Simulation summary

Compound	Space group	System	Theory	Result	lab value
zinc blende BN	-	at 16 GPa	B3PW91	theoretical lowest direct band-gap energy E_dir 11.04 eV	BN (hexagonal (layered), P63/mmc): smallest direct gap = 6.42 eV (film, 300 K, photocurrent excitation spectroscopy)
CsCdSb	P4/nmm	-	HSEsol	net magnetization 0.00 Bohr magnetons per atom	-
body-centered cubic Zr	-	no spin	r2SCAN	ρ_calc 6.61 g cm⁻³; cohesive energy 5.56 eV atom⁻¹; total density of states (TDOS) at EF 1.69 per eV per atom	Zr (P63/mmc): cohesive energy = 6.31 eV per atom (sublimation energy); Zr (β, Im-3m): density = 6.45 g/cm³ (high-temperature phase, first solid formed on freezing)
cubic AgIn5S8	-	-	mBJ	theoretical TB-mBJ bandgap 0.81 eV	AgIn5S8 (alloy, Fd-3m): band gap = 1.79 eV (300 K, optical absorption edge)
MnO	P6_3/mmc	-	PET-OMat, quasi-harmonic to first order (on a structure that the potential relaxed and DFT didn't)	direction-averaged linear CTE at room temperature (MLIP) 13.9 10⁻⁶/K; average coefficient of linear thermal expansion between 300 and 1000 K from a machine-learned interatomic potential 15.1 10⁻⁶/K; MLIP-predicted coefficient of thermal expansion αa at room temperature 15.3 10⁻⁶/K; MLIP-predicted axial thermal expansion coefficient αb at room temperature 15.3 10⁻⁶/K; MLIP-predicted c-axis CTE at room temperature 10.9 10⁻⁶/K	MnO (Fm-3m): linear thermal expansion coefficient = 13.5 10⁻⁶/K (298 to 1273 K), linear thermal expansion coefficient = 12.7 10⁻⁶/K (293 K); MnO (NaCl type, Fm-3m): linear thermal expansion coefficient = 14.1 10⁻⁶/K (mean coefficient on heating, labelled alpha-1000)
A15 V3Ge	Pm-3n	-	TPSS	density of states within about 0.2 eV of the Fermi energy 1.461 states/eV per atom	-
Li2SnSe3	Cc	-	r2SCAN	ion-clamped dielectric constant (r²SCAN) 5.21	-
WMoGe2Si2	P4/mmm	-	r2SCAN	theoretical band gap 0.00 eV	-
distorted infinite-layer CaFeO2	-	-	r2SCAN	atomic volume 12.5 Å3/atom	CaFeO2 (P4/mmm): volume = 12.69 Å³/atom (diffraction)
zinc-doped InAs with a dopant concentration of 10^19.7 cm⁻³, annealed at 375 °C after growth at 800 °C, an anion share of 0.5 and a hydrogen partial pressure of 10^−2.5 bar	-	-	r2SCAN	log10 p (cm^-3) 19.70; log₁₀ of the concentration of compensating charges in cm⁻³ 16.06; log10 of the solubility limit in cm⁻³ 20.50; dopant chemical potential relative to saturation -0.315 eV	-
rock-salt NaF	Fm-3m	-	PBE	ν_VRH 0.231; polycrystalline longitudinal sound velocity 5.620 km s⁻¹; isotropic aggregate VS 3.323 km s⁻¹; Debye temperature ΘD from the average sound velocity 464.7 K	Poisson's ratio = 0.24, longitudinal speed of sound = 5.66 km/s (cubic, single crystal, 298 K), transverse speed of sound = 3.34 km/s (rock salt, polycrystal), Debye temperature = 491 K
Sr2CuZn2P3	P6_3/mmc	-	r2SCAN	net magnetization 0.00 Bohr magnetons per atom	-